Values from experiment

Researchers measured NH14ZnC6O3Cl (P-1, Z = 2, 150 K, diffraction) and found that its unit-cell volume is 462.6 Å³, or 8.90 Å³ per atom.
Researchers measured CrC6O6 (Pnma, 52 atoms per cell, diffraction) and found that its unit-cell volume is 826.6 Å³, or 15.90 Å³ per atom.
When Hf2Cu2In (P42/mnm, Z = 4, polycrystal, X-ray diffraction) is measured, the unit-cell volume is 346.6 Å³, or 17.33 Å³ per atom.
Researchers measured SrVO3 (Pm-3m, 5 atoms per cell, diffraction) and found that its unit-cell volume is 56.73 Å³, or 11.35 Å³ per atom.
When SiC (P63mc, 4 atoms per cell, diffraction) is measured, the unit-cell volume is 41.36 Å³, or 10.34 Å³ per atom.
When NiSbS (ullmannite, P213, 12 atoms per cell, single crystal, natural mineral, Salchendorf, Siegen) is measured, the unit-cell volume is 205.3 Å³, or 17.11 Å³ per atom.
When SeO2 (selenolite, P42/mbc, Z = 8) is measured, the unit-cell volume is 354.5 Å³, or 14.77 Å³ per atom.
Researchers measured LiNi6Si6 (P6/mmm, 39 atoms per cell, single crystal, X-ray diffraction) and found that its unit-cell volume is 469.1 Å³, or 12.03 Å³ per atom.